## fcc platinum
rev-vdW-DF2 results
volume: 15.5 Å³ per atom
experiment: volume = 15.09 Å³/atom (diffraction)

## BaPtZn2Ge (I4mm, #107)
HSE results
volume: 21.5 Å³ per atom

## RhAsO4 (I4_1md, #109)
r²SCAN results
volume: 10.0 Å³ per atom

## FeRu3Al4 (I4/mmm, #139)
r²SCAN results
volume: 13.2 Å³ per atom